With HSE, we obtain for orthorhombic Na2SeO4 [No. 63] a calculated least direct gap of 5.78 eV, a density of 3.19 g/cm³ and an energy above competing phases of 17 meV/atom. In the lab, Na2SeO4 (orthorhombic, Fddd) shows a density of 3.213 g/cm³ (290.55 K).
Calculations on Y2UPuO8 [Pmmm] with HSE yield a calculated least direct gap of 2.66 eV.
Calculations on SrBiSe3 [P212121] with HSE yield a calculated least direct gap of 0.94 eV.
With r²SCANh, we obtain for monoclinic KInSe2 [No. 15] (structure relaxed with r2SCAN+rVV10) a calculated least direct gap of 2.64 eV. When KInSe2 (C2/c) is measured, the band gap is 2.71 eV (film, UV/visible spectroscopy).
Calculations on rhombohedral MgHBr [No. 166] with HSE yield a calculated least direct gap of 5.10 eV.
With HSE, we obtain for Rb2MgZr2Se6 [C2/m] a calculated least direct gap of 2.39 eV, a calculated band gap with spin-orbit coupling of 1.73 eV and a calculated least direct gap with spin-orbit coupling of 2.25 eV.
With HSE, we obtain for Y4Si3S12 [R3c] a calculated least direct gap of 3.06 eV and a calculated band gap with spin-orbit coupling of 3.05 eV. Experiment gives it a band gap of 2.5 eV (trigonal).
Calculations on orthorhombic CeNb2VO8 [No. 65] with HSE yield a calculated least direct gap of 0.35 eV.
With HSE, we obtain for orthorhombic CsTl2AgCl4 [No. 63] a calculated least direct gap of 3.72 eV, a calculated band gap with spin-orbit coupling of 3.59 eV and a calculated least direct gap with spin-orbit coupling of 3.60 eV.
Calculations on Co2FeS4 [Fd-3m] with HSE yield a calculated least direct gap of 1.94 eV.
With HSE, we obtain for rhombohedral RbRuCl6 [No. 166] a calculated least direct gap of 1.62 eV.
Calculations on tetragonal Cu2CdSiSe4 [No. 121] with HSE yield a calculated least direct gap of 1.55 eV.
Calculations on orthorhombic Cu2MgSiSe4 [No. 31] with HSEsol yield a calculated least direct gap of 2.14 eV, a density of 4.76 g/cm³ and an energy above competing phases of -10 meV/atom. As measured, it has a density of 4.676 g/cm³ (orthorhombic, single crystal, calculated from X-ray cell).
Calculations on orthorhombic SrPb3S4 [No. 65] with r²SCAN+rVV10 yield a calculated least direct gap of 0.97 eV and a calculated band gap with spin-orbit coupling of 0.30 eV.
Calculations on O3-type NaCrS2 with HSE yield a calculated least direct gap of 2.83 eV.
With r²SCAN+rVV10, we obtain for monoclinic Y2OCl3 [No. 12] a calculated least direct gap of 1.37 eV.